Formula  Space group  System  Theory  Remark  Result  observed
wurtzite InAs  -  -  r2SCAN+rVV10  -  electron density of states mass 0.019 m_e; effective density of conduction states at 300 K 6.7e+16 per cm³; distance to the next conduction band 0.76 eV; hole mass 0.64 m_e; hole density of states mass 0.98 m_e; effective density of valence states at 300 K 2.4e+19 per cm³  InAs (phase not stated): hole mass 0.4 m_e (4 K)
Fe3Cu  I4/mmm  -  r2SCAN  -  magnetic moment 2.1 μB/atom  -
intermetallic CaZrIr  No. 129  -  rSCAN  doubtful: it includes the strain energy of another functional's geometry  formation energy -0.7 eV/atom  -
15R-ZnS  R3m  +4.5% biaxial strain in the (0001) plane, other dimensions held  LDA  -  hole mass (harmonic mean over directions) 0.375 m_e; energy relative to the unstrained cell 43.37 meV/atom; mean in-plane stress, positive in tension 7.341 GPa  unstrained ZnS (phase not stated): hole mass 0.58 m_e (300 K, zincblende and wurtzite not distinguished)
CoNi2Al2  I4/mmm  -  mBEEF  doubtful: it includes the strain energy of another functional's geometry  formation energy -0.6 eV/atom  -
intermetallic ScPt2Sn  No. 63  -  r2SCAN  -  interband ε2 (3 eV) 13; interband ε2 (5 eV) 12  -
hafnium vanadium oxide (HfVO4)  No. 13  at a temperature of 600 K  r2SCAN+U  -  frequency below which heat is carried (50%) 77 cm-1; frequency below which heat is carried (90%) 428 cm-1  -
SrAgTe2S4  No. 121  -  r2SCAN  -  resistivity times mean free path along worst axis 44.3 ×10⁻¹⁶ Ω m²  -
cesium lithium zinc sulfide (CsLiZnS2)  No. 15  -  mBEEF  -  volume 24 Å³/atom  -
rubidium thallium uranium bromide (RbTl2UBr8)  No. 10  -  HSE06  -  calculated least direct gap 1.63 eV  -
intermetallic FeRh5Ni2  No. 139  -  PBEsol  -  density of states within about 0.2 eV of the Fermi level 1.572 states/eV per atom; spin polarisation near the Fermi level 10.69 %; largest spin moment on one atom 2.709 μB  -
barium zinc germanide (BaZnGe)  No. 187  -  r2SCAN  -  interband ε2 (0.5 eV) 5.8; interband ε2 (0.75 eV) 1.6; interband ε2 (1 eV) 7.5; interband ε2 (1.25 eV) 32; interband ε2 (1.5 eV) 26; interband ε2 (2 eV) 10  -
Hf2ZrAlN  Cmcm  -  r2SCAN  -  shear modulus 105 GPa; Young's modulus 258 GPa; Poisson ratio 0.23; density 9.62 g/cm³; hydrostatic bulk modulus 157 GPa; universal anisotropy index 0.22  -
lanthanum titanium vanadium oxide (La2TiVO6)  No. 12  (1 1 1) facet  r2SCAN  -  surface energy 1.2 J/m2  -
triclinic Mg2B2O5  -  C_O, 2i, frac. coords. 0.06 0.86 0.3, growth conditions minimizing the defect's E_form  r2SCAN with HSE06 band edges  further charges may be stable  formation energy with Fermi level in mid gap 3.35 eV  -
Hf4AlC3  P63/mmc  -  r2SCAN  -  states at the Fermi level per eV per atom of its element (Hf 5d) 0.24; states at the Fermi level per eV per atom of its element (Al 3p) 0.14; states at the Fermi level per eV per atom of its element (C 2p) 0.031  -
Bi4Si3O12  No. 220  -  r2SCAN  -  mean linear thermal expansion at 300 K 6.2 ppm/K; mean linear thermal expansion from 300 to 1000 K 7.2 ppm/K; fully quasi harmonic thermal expansion at 300 K 6.4 ppm/K; mean Gruneisen parameter at 300 K 0.57; thermal pressure at 300 K 1.2 MPa/K; zero point swelling 0.54 % of volume  linear thermal expansion coefficient 7.09 10⁻⁶/K (ceramic, tape sintered at 900 C), Grüneisen parameter 1.88 (298 K)
calcium yttrium tin nitride (CaY2SnN)  No. 123  -  r2SCAN  -  states at the Fermi level per eV per atom of its element (Ca 3d) 0.26; states at the Fermi level per eV per atom of its element (Y 4d) 0.74; states at the Fermi level per eV per atom of its element (Sn 5s) 0.008; states at the Fermi level per eV per atom of its element (Sn 5p) 0.082; states at the Fermi level per eV per atom of its element (N 2p) 0.038  -
Na3Sn2ClF6  No. 167  -  HSEsol  -  lattice constant a 5.687 Å; lattice constant c 42.913 Å  a = 5.741, c = 43.503 Å (296 K, X-ray diffraction)
NiPd4  I4/mmm  -  r2SCAN  -  swelling on filling with N 8.7 %; mean binding energy of N in the voids -0.70 eV; N atoms taken up per formula unit 1; energy above rivals once filled with N 120 meV per atom; size of the change of volume for each N atom added 6.16 Å³  -
intermetallic Mg3Rh2Cd3  No. 189  -  r2SCAN  -  reflectance (450 nm) 53 %; reflectance (550 nm) 61 %; reflectance (633 nm) 65 %; reflectance (650 nm) 65 %  -
calcium lanthanum copper selenide (CaLaCuSe3)  No. 63  -  r2SCAN+rVV10  -  bulk modulus 51 GPa  -
cadmium zinc telluride (CdZnTe2)  No. 8  -  HSE06 + SOC  -  undoped conductivity over relaxation time (900 K) 0.00020 ×10¹⁸ per Ω m s  -
nickel palladium silicide (Ni3PdSi4)  No. 11  (0 1 1) facet, without spin polarization  r2SCAN  -  surface energy 1.7 J/m2  -
Cu2HgGeS2Te2  No. 42  -  HSE06  doubtful  calculated band gap 0.5 eV  -
RbLaSeS  No. 160  -  r2SCAN+rVV10  -  energy above hull 4 meV/atom; cohesive energy 4.84 eV/atom; density 4.36 g/cm³  -
intermetallic MgNiPt2  No. 123  -  r2SCAN  -  permittivity at 633 nm (ε1) -11; permittivity at 633 nm (ε2) 21  -
Cu2ZnGeSe2S2  No. 31  -  r2SCAN shifted to the HSE06 gap  -  refractive index at 589 nm (along a) 2.96; refractive index at 589 nm (along b) 3.15; refractive index at 589 nm (along c) 3.14  -
In2GaAsSb2  P3m1  +0.75% biaxial strain in the (0001) plane  r2SCAN  -  lattice constant a 4.466 Å; lattice constant c 21.67 Å; density 5.482 g/cm³; mean distance to the nearest neighbour 2.684 Å; shortest distance from In to its first shell of neighbours 2.639 Å; longest distance from In to its first shell of neighbours 2.848 Å  -
C in place of Si at the interface of SiO2 on Si(111), abrupt model  -  1.95×10¹⁴ per cm²  r2SCAN  an idealized interface; this method failed its lab check  segregation energy (from the interior of Si) -0.89 eV; potential step from the dopant (rise of SiO2's bands against Si's) -0.21 eV  -
intermetallic La3ScAg4  No. 123  -  r2SCAN  metallic, and in good metals electrons carry most of the heat  bulk over shear modulus 3.22; longitudinal sound speed 3.41 km/s; transverse sound speed 1.60 km/s; mean sound speed 1.80 km/s; Debye temperature 182 K; minimum lattice thermal conductivity 0.42 W/(m K)  -
indium aluminum nitride (In2AlN3)  No. 36  -  r2SCAN  -  rms displacement at 298 K (In, a) 0.065 Å; rms displacement at 298 K (In, b) 0.066 Å; rms displacement at 298 K (In, c) 0.070 Å; rms displacement at 298 K (Al, a) 0.061 Å; rms displacement at 298 K (Al, b) 0.061 Å; rms displacement at 298 K (Al, c) 0.063 Å  -